Simulation summary

| Crystal | Space group | System | Method | Remark | Maximum zone-center phonon frequency (no LO-TO splitting) [cm-1] | measured |
|---|---|---|---|---|---|---|
| MnAsSe₄ | C2/m | - | r²SCAN+rVV10 | without LO-TO splitting | 297 | - |
| CoNi₂Ga₃ | P4/mmm | - | SevenNet-0 (machine-learned potential) | without LO-TO splitting | 220 | - |
| V₄GaSnC₂ | P6̄m2 | keeping the V₄GaGeC₂ lattice | PBEsol | without LO-TO splitting | 741 | - |
| Cs₂CdH₄ | I4/mmm | - | WC | without LO-TO splitting | 1087 | - |
| YSH | P6₃/mmc | - | PET-OMat-S (machine-learned potential) | without LO-TO splitting | 1165 | - |
| Pd₂AuSn | P4/mmm | - | optB88-vdW | without LO-TO splitting | 161 | - |
| Sr2CuO3 | Immm | -1% uniaxial strain along [001] | PET-MAD-S 1.6 (machine-learned potential) | without LO-TO splitting | 510 | - |
| HfNb₂CrC₄ | C2/m | - | MACE-MPA-0 (machine-learned potential) | without LO-TO splitting | 676 | - |
| LiSb₃O₄Cl₂ | Amm2 | +2% biaxial strain parallel to (100) | r²SCAN | without LO-TO splitting | 573 | - |
| Zr₂GeAsTe₂ | P4̄m2 | - | r²SCAN+D3(BJ) | without LO-TO splitting | 239 | - |
| RhCu2Al | I4/mmm | - | MACE-MPA-0 (machine-learned potential) | without LO-TO splitting | 281 | - |
| VWAuPt | Pmmm | - | PET-OMat-S (machine-learned potential) | without LO-TO splitting | 191 | - |
| Ba₂Mn(OH)₆ | P2₁/c | - | r²SCAN+U | without LO-TO splitting | 3715 | - |
| IrGaGe | F4̄3m | keeping the CoGaGe lattice | r²SCAN | without LO-TO splitting | 245 | - |
| TiAl₂ | P6/mmm | - | PBEsol | without LO-TO splitting | 411 | - |
| wurtzite-kesterite Ag₂ZnSiS₄ | - | uniaxial strain ε = -3% along [001] | MACE-MPA-0 (machine-learned potential) | without LO-TO splitting | 491 | - |
| Lu₃GaN | Pm3̄m | - | vdW-DF2 | without LO-TO splitting | 418 | - |
| cobalt arsenide (CoAs) | Pnma | - | r²SCAN | without LO-TO splitting | 303 | - |
| CaLu₂Au₃ | P4/mmm | - | PBEsol | without LO-TO splitting | 184 | - |
| cadmium thioaluminate (CdAl₂S₄) | R3̄m | - | r²SCAN+D3(BJ) | without LO-TO splitting | 593 | CdAl2S4 (I-4): highest zone-centre phonon 447 cm⁻¹ (at room temperature, by Raman scattering, on a single crystal) |
| AgSbS | C2/m | under 3 GPa pressure | r²SCAN | without LO-TO splitting | 295 | - |
| TiAgF₆ | P1̄ | +0.5% biaxial strain parallel to (001) | PBEsol | without LO-TO splitting | 618 | - |
| Sr₃AlO | Pm3̄m | - | HSE06 | without LO-TO splitting | 229 | - |
| Mg₂Cu | Fddd | - | r²SCAN | without LO-TO splitting | 273 | - |
| KLaSn2O6 | P4/mmm | - | PBEsol | without LO-TO splitting | 732 | - |
| YWO₄ | Cmmm | - | PET-OMat-S (machine-learned potential) | without LO-TO splitting | 776 | - |
| MgAu5Hg2 | I4/mmm | - | r²SCAN | without LO-TO splitting | 225 | - |
| ordered Rb₀.₈Na₀.₂H | R3̄m | - | PET-MAD-S 1.6+D3(BJ) (machine-learned potential) | without LO-TO splitting | 801 | - |
| zinc metasilicate (ZnSiO₃) | R32 | - | SevenNet-l3i5 (machine-learned potential) | without LO-TO splitting | 772 | - |
| Mg₂SeBr₂ | R3̄m | - | r²SCAN+rVV10 | without LO-TO splitting | 338 | - |
| ordered Cs₀.₅K₂.₅Sb | P3m1 | - | PET-OMAD-S (machine-learned potential) | without LO-TO splitting | 126 | - |
| Ba₂Ni₂In | R3̄m | under 2 GPa pressure | PBEsol | without LO-TO splitting | 235 | - |